With DFT-r2SCAN, we obtain for ε-VO5P in Cc (remark: signs depend on the cell's orientation) a SHG coefficient d11 of -19.8 pm/V, a SHG coefficient d33 of -16.2 pm/V, a SHG coefficient d31 of -3.77 pm/V, a SHG coefficient d32 of -3.34 pm/V, a SHG coefficient d13 of 3.23 pm/V and a SHG coefficient d12 of -2.14 pm/V.
With DFT-HSE06, we obtain for a Se–N defect pair (Se_As–N_As) in GaAs (remark: the host may rearrange around N_As–Se_As(-1)) a metastable (0/−1) level relative to the valence band maximum of 1.26 eV and a metastable (0/−1) level's depth below the conduction band minimum of 0.09 eV.
Calculations on orthorhombic SrZrO3(010) deposited on BaSrTi2O6(110) [perovskite (100)] with r²SCAN+rVV10 yield a work of separation per unit area of 3.08 J/m², a minimum distance across the interface d_min of 1.94 Å and a potential step due to the interface dipole of -2.82 eV.
Calculations on cubic GaN(100) deposited on Bi12GeO20(100) with r²SCAN+rVV10 yield a work of separation per unit area of 2.90 J/m², a minimum distance across the interface d_min of 1.84 Å and a potential step due to the interface dipole of 3.98 eV.
Calculations on YPbRbO3 in P21/m with r²SCAN+rVV10 yield an energy above the convex hull of 40 meV per atom, a crystal binding energy relative to isolated atoms of 5.23 eV/atom, a crystal density of 6.55 g/cm3 and an E_form (SOC) of -2.390 eV/atom.
With r²SCAN+U, we obtain for U3Cs4Si4O17 in Cm an energy above the convex hull of 0.0 meV per atom and a crystal density of 5.39 g/cm3.
With DFT-PBEsol, we obtain for AlInCu2Se3S in P1 a lowest zone-center optical phonon frequency (negative if imaginary) of 59.75 cm⁻¹.
Calculations on CoTaTe2 in P21/c with r²SCAN+D3(BJ) yield a lattice constant a of 8.169 Å, a cell parameter along the b axis of 6.272 Å and a lattice parameter c of 7.716 Å. As measured, it has a = 8.152, b = 6.265, c = 7.795 Å (298 K, powder X-ray diffraction, on the paper's own axes).
Calculations on Zn4PbTe5 in Imm2 with optB86b-vdW+U yield a theoretical band gap of 1.16 eV.
With DFT-HSE06, we obtain for Ag2SrNa2As2 in R-3m a theoretical direct gap Eg^dir of 0.08 eV and a theoretical energy gap including spin-orbit interaction of 0.00 eV.
With M06-SX, we obtain for SrCaIn2Al2Se8 in P422 a theoretical band gap of 2.72 eV.
With HSE06, as a correction to r²SCAN, we obtain for the ZnSr2TeO6(110) surface in C2/m a surface HSE06 electron affinity of 2.60 eV and a surface HSE06 ionisation potential (IP) for the lowest-energy facet of 6.20 eV.
Calculations on Ta(110) on a trigonal Si3N4(10-10) substrate with r²SCAN+rVV10 with HSE06 band edges (remark: this method failed a lab check: a barrier's change between two metals on one substrate) yield a Schottky barrier height for electrons of 3.50 eV and a Schottky barrier height for holes of 2.65 eV.
With DFT-r2SCAN, we obtain for NaNiPaSe3 in Cmcm a principal component of the electric field gradient at the sodium site of 0.25 ×10²¹ V/m², a ηQ(Na) of 0.67, a modulus of the sodium nuclear quadrupole coupling e²Qq/h of 0.634 MHz, a highest pure quadrupole resonance frequency of sodium of 0.340 MHz, a principal component of the electric field gradient at the nickel site of 2.27 ×10²¹ V/m² and a ηQ(Ni) of 0.44.
Calculations on FeWGe in F-43m with DFT-r2SCAN yield an energy above the convex hull of 75 meV per atom, a crystal binding energy relative to isolated atoms of 5.46 eV/atom, a crystal density of 11.88 g/cm3 and an E_form (SOC) of 0.060 eV/atom.
Calculations on the (100) surface of MgCd3O4 in P-43m (ending in half a plane of Cd over 2 O) with DFT-r2SCAN yield an outward displacement of the outermost Cd atoms relative to the slab centre of -0.70 Å.
With DFT-r2SCAN, we obtain for BiMg5Sc6 in Cmmm a d(log moment)/d(log volume) of 2.03 and an incompressibility K of 53.9 GPa.
With DFT-r2SCAN, we obtain for the Rh2Ti(100) surface in Pnma (10.5 Å thick) a mean NN distance of 2.519 Å, a slab thickness d between the centres of the outermost atoms of 9.800 Å and a shortest interatomic distance of 2.437 Å.
With r²SCAN+U, we obtain for Ti2Ba2CsF11 in I-4m2 a conduction-band effective mass of 41.00 m_e.
Calculations on La2SrO4 in Pnma with DFT-r2SCAN yield a ΔHf of -3.44 eV/atom.
With DFT-r2SCAN, we obtain for the Ba 3d core level of 9R-BaRuO3 in R-3m (reference: barium, in space group 229) a VBM-referenced binding energy (BE) of 779.46 eV, a core-level ΔEb of -1.04 eV, an initial-state contribution to the binding energy shift of -2.50 eV and a screening correction to the initial-state core-level shift of 1.46 eV.
Calculations on Cu3SbS3 in P212121 with DFT-r2SCAN yield a theoretical lowest direct bandgap including spin-orbit interaction of 1.32 eV. Measurements on Cu3SbS3 (I-43m) find a band gap of 1.0 eV (approximate).
With HSE06+D3, we obtain for ordered Sb2Se1.5S1.5 in Pmc21 a cell volume per atom of 24.1 Å3/atom.
With r²SCAN with HSE06 band edges, we obtain for an O vacancy (V_O) in Ta2Ca4O9 in P21/c (Wyckoff 4e, x = 0.2, y = 0.7, z = 0.63) a PL FWHM (300 K, hole capture, initial charge +1) of 0.72 eV.
Calculations on P6/mmm LaGa2(0001) on Fm-3m Co(111) with r²SCAN+rVV10 yield a work of separation per unit area of 3.51 J/m², a minimum distance across the interface d_min of 2.52 Å and a work function of LaGa2 minus that of Co of -0.87 eV.
Calculations on Co2DyB2 in I4/mmm with DFT-r2SCAN yield a ΔHf of -0.54 eV/atom.
With r²SCAN+rVV10 with HSE06 band edges, we obtain for a TiNBr/GaS heterobilayer (remark: this method failed a lab check: barrier for holes) a valence-band edge of GaS above that of TiNBr of 0.132 eV.
Calculations on Ga7Pd2Mg3 in R-3m with DFT-r2SCAN yield an unscreened free-carrier plasma energy ħω_p of 5.92 eV, a minimum Drude plasma frequency over polarization directions of 4.54 eV, a lowest volume plasmon energy Ep of 14.21 eV, a plasmonic figure of merit −ε′/ε″ at 633 nm of 0.65, a solar absorptance of an opaque sample of 23 % and a light transmittance τv of a 10 nm layer of 17 %.
With SG4, we obtain for WSrBa2S6 in C2/m a conduction-band effective mass of 0.35 m_e.
Calculations on the InCu4Gd(110) surface in F-43m (top layer a half-occupied layer of Cu, then GdCu2In) with DFT-r2SCAN yield a local moment on the gadolinium atoms nearest the surface of 7.08 μB.
Calculations on a substitutional La impurity at the Y site (La_Y) in cubic Y2O3 (Wyck. 8a, frac. coords. 0 0 0) with r²SCAN with HSE06 band edges yield a (0/−1) level relative to the valence band maximum of 5.29 eV and a (0/−1) level's depth below the conduction band minimum of 0.36 eV.
Calculations on SnCuCoHf in F-43m with DFT-r2SCAN yield a 5s orbital population per Sn atom (occupied states) of 1.3, an occupied Sn 5s band center relative to the valence band maximum of -8.97 eV, a 5p orbital population per Sn atom (occupied states) of 3.2 and an occupied Sn 5p band center relative to the valence band maximum of -4.12 eV.